Crystal & Space group & Case & Functional & Remark & Result & experimental value \\
\hline
Nb$_5$B$_2$P & I4/mcm & - & DFT (r2SCAN) & - & EFG V$_{zz}$ (B) 0.59 ×10²¹ V/m²; B quadrupolar asymmetry parameter η$_Q$ 0.44; magnitude of the B quadrupole coupling constant 0.578 MHz; highest NQR transition frequency for B 0.298 MHz; EFG V$_{zz}$ (P) 2.57 ×10²¹ V/m²; P quadrupolar asymmetry parameter η$_Q$ 0.00 & - \\
tetragonal thallium indium telluride & - & - & DFT (r2SCAN) & - & modulus of elasticity in shear 13 GPa; tensile modulus 33 GPa & - \\
BaCuAs & P-6m2 & - & r²SCAN+rVV10 and r²SCAN & - & directionally averaged high-frequency permittivity 12.03 & - \\
KFe$_2$S$_3$ & Cmcm & - & DFT (r2SCAN) & - & ΔH$_f$ -0.91 eV/atom & - \\
In$_2$HfF$_6$ & P-3m1 & (01-12)-oriented surface & DFT (r2SCAN) & perhaps lowered by a distortion & surface energy γ 0.13 J/m2 & - \\
chromium monogermanide & P2$_1$3 & - & DFT (r2SCAN) & - & ω$_{max}$ 292 1/cm; ⟨ω$_{ph}$⟩ 175 1/cm; θ$_D$ (from mean phonon frequency) 336 K; largest phonon band gap 0 1/cm; E$_{ZPE}$ 32.5 meV atom⁻¹; specific heat at constant volume at 298 K 0.375 J/g·K & Debye temperature 480 K (single crystal, calorimetric, T^3 term of the specific heat below 10 K) \\
ZrAsO$_4$ & Cm & - & DFT (r2SCAN) & - & NN As–O separation 1.66 angstrom; NN Zr–O separation 1.92 angstrom & - \\
Mn$_3$Mo & Immm & (001) plane strained biaxially by -0.8% & DFT-PBEsol & - & computed band gap 0.00 eV & - \\
rhombohedral perovskite cesium triiodogermanate & - & - & vdW-DF2 & - & ΔH$_f$ -0.92 eV/atom & - \\
Sr$_2$Mg$_2$Ag$_{15}$ & R-3m & - & DFT (r2SCAN) & - & width of the hyperbolic frequency range 0.00 eV; mean ε2 over 800–2500 nm (interband only, no Drude term) 36 & - \\
CsCu2F6 & I41/amd & - & r²SCAN+rVV10 & - & modulus of elasticity in shear 14 GPa; tensile modulus 40 GPa & - \\
Ni3CrSe4 & P-43m & - & DFT (r2SCAN) & - & D(E$_F$) 0.70 per eV per atom & - \\
Ti2Pt & I4/mmm & - & PET-OMat-S (machine-learned potential) & - & bulk elastic modulus 152 GPa & - \\
CsAuSeS$_2$ & C2/c & - & r²SCAN+rVV10 & - & EFG V$_{zz}$ (Cs) 3.16 ×10²¹ V/m²; Cs quadrupolar asymmetry parameter η$_Q$ 0.20; magnitude of the Cs quadrupole coupling constant 0.262 MHz; highest NQR transition frequency for Cs 0.056 MHz; EFG V$_{zz}$ (Se) -66.0 ×10²¹ V/m²; Se quadrupolar asymmetry parameter η$_Q$ 0.33 & - \\
amorphous Ti61Pb39 oxide & - & - & r²SCAN+rVV10 & a learned potential made the glass & mean Born effective charge of oxygen -2.64 e; mean Born effective charge of lead 3.29 e; mean Born effective charge of titanium 4.87 e & - \\
RbMnNpBr$_6$ & P-31c & - & r²SCAN+U & - & average Rb Bader charge 0.88 e; average Mn Bader charge 1.37 e; average Np Bader charge 2.01 e; average Br Bader charge -0.71 e & - \\
copper gallium ditelluride & R3m & - & r²SCAN+rVV10 & - & ΔH$_f$ -0.26 eV/atom & CuGaTe2 (I-42d): formation enthalpy -168.2 kJ/mol, or -0.4358 eV/atom \\
La$_3$NiPt$_2$In$_3$ & P-62m & - & PBEsol with spin–orbit coupling & - & TCR at 300 K 0.35 % per K; ρ(77 K) 15 μΩ cm; resistivity of a 8 nm nanowire along the most favorable of the three axes at 300 K 57 μΩ cm; 300 K current-weighted mean free path of conduction electrons 3.2 nm; Drude momentum relaxation time at 300 K 7.2 fs; electronic thermal conductivity from the Wiedemann–Franz law at 300 K 9.7 W/m-K & - \\
Au$_3$Ga & Imm2 & - & DFT (r2SCAN) & - & ⟨V$_{Bader}$⟩(Au) 19.1 Å3; ⟨V$_{Bader}$⟩(Ga) 12.2 Å3 & - \\
CaCdBr$_4$ & C2/m & - & r²SCAN+rVV10 & - & density-of-states mass m$_d$* for holes 5.8 m₀; hole effective density of states (Nv) at 300 K 3.5e+20 per cm³; energy separation between the two highest valence bands 0.00 eV & - \\
ZrNbAlC & P-6m2 & - & DFT-PBEsol & - & lowest optical phonon frequency at Γ (imaginary shown as negative) 76.59 1/cm; ρ$_{ab}$ (phonon-limited, 300 K) 32.00 μΩ cm; 300 K lattice-scattering resistivity along c 54.21 μΩ cm; electron-phonon coupling constant λ 0.361; electronic mean free path at T = 300 K 6.260 nm & - \\
LuZn$_3$N$_3$ & P6$_3$/mmc & - & DFT (r2SCAN) & - & a-axis lattice thermal conductivity at 300 K (r2SCAN, phonon BTE) 7.53 W/m-K; BTE-calculated b-direction phonon thermal conductivity κ$_{ph}$ at 300 K in r2SCAN 7.53 W/m-K; κ$_{ph}$ ∥ c (300 K, BTE, r2SCAN) 5.25 W/m-K; mean free path above which phonons carry half of the heat at 300 K (Boltzmann transport, r²SCAN) 16.6 nm; mean κ$_{lat}$ at 300 K with no phonon–isotope scattering (r2SCAN phonon BTE) 7.04 W/m-K; four-phonon scattering rate of heat-carrying phonons normalized to their total rate at 300 K (Boltzmann equation, r2SCAN functional) 7.5 % & - \\
lithium metaborate & I-42d & boron vacancy & hybrid DFT (HSE06) & - & triple donor level (2+/3+) above E$_v$ 0.98 eV; triple donor level (2+/3+) below E$_c$ 8.23 eV; double donor level (+/2+) above E$_v$ 1.40 eV; double donor level (+/2+) below E$_c$ 7.82 eV & - \\
Sc$_4$V$_2$O$_9$ & P-3c1 & - & r²SCAN+U & - & phonon free energy at 50 K 67 meV atom⁻¹; phonon free energy at 100 K 66 meV atom⁻¹; phonon free energy at 200 K 60 meV atom⁻¹; phonon free energy at 298 K 46 meV atom⁻¹; phonon free energy at 600 K -32 meV atom⁻¹; phonon free energy at 1000 K -192 meV atom⁻¹ & - \\